DFT results

At the PBE0 level, orthorhombic Cr3C2 shows a mean atomic volume of 9.2 A^3/atom. In the lab, it shows a volume of 9.02 Å³/atom (diffraction).

According to DFT (r2SCAN), Rh5Te8 [P-3m1] has an imaginary part of the interband dielectric function at 3 eV of 12 and an imaginary part of the interband dielectric function at 5 eV of 7.0.

According to r²SCAN+U, Li4MnVW2O12 [P1] has a splitting between the top valence band and the next same-spin band of 0.66 eV.

At the DFT (LDA) level, Ni3ZnC [Pm-3m] shows a min. optical phonon freq. at Γ (imag. as negative) of 148.8 cm-1.